Simulation summary

Formula  Symmetry  measured  Method  Result
CaWO4 (calcium tungstate)  I41/amd, tetragonal  CaWO4 (I41/a): standard entropy = 126.4 J/(mol K) (298.15 K, evaluated compilation); CaWO4 (scheelite, I41/a): linear thermal expansion coefficient = 14.1 10⁻⁶/K (polycrystal, 298 to 1123 K, dilatometry); CaWO4 (tetragonal, I41/a): Grüneisen parameter = 1.177 (293 K, Hill average of measured adiabatic single-crystal elastic constants), heat capacity = 113.3 J/(mol K) (293 K)  PBEsol  min. optical phonon freq. at Γ (imag. as negative) 68.12 1/cm; average linear thermal expansion coefficient at 300 K 7.737 ppm/K; mode-averaged Grüneisen parameter at T = 300 K 0.862; isobaric heat capacity at 300 K 115.68 J/(mol K); standard entropy at 298.15 K 143.22 J/(mol K)
Ga2MgZr  P4/mmm, tetragonal  -  PBEsol  min. optical phonon freq. at Γ (imag. as negative) 130.7 1/cm; average linear thermal expansion coefficient at 300 K 12.82 ppm/K; linear thermal expansion coefficient perpendicular to the c axis at 300 K 15.59 ppm/K; linear thermal expansion coefficient parallel to the c axis at 300 K 7.263 ppm/K; mode-averaged Grüneisen parameter at T = 300 K 1.605; isobaric heat capacity at 300 K 95.96 J/(mol K)
IrMo2Rh  Pmmm, orthorhombic  -  PET-OMAD-S (machine-learned potential)  min. optical phonon freq. at Γ (imag. as negative) 116.0 1/cm; average linear thermal expansion coefficient at 300 K 7.758 ppm/K; mode-averaged Grüneisen parameter at T = 300 K 2.355; isobaric heat capacity at 300 K 96.28 J/(mol K); standard entropy at 298.15 K 130.80 J/(mol K)
WMo2  Fmmm  -  PBEsol  min. optical phonon freq. at Γ (imag. as negative) 132.9 1/cm; average linear thermal expansion coefficient at 300 K 4.834 ppm/K; mode-averaged Grüneisen parameter at T = 300 K 1.682; isobaric heat capacity at 300 K 71.61 J/(mol K); standard entropy at 298.15 K 89.73 J/(mol K)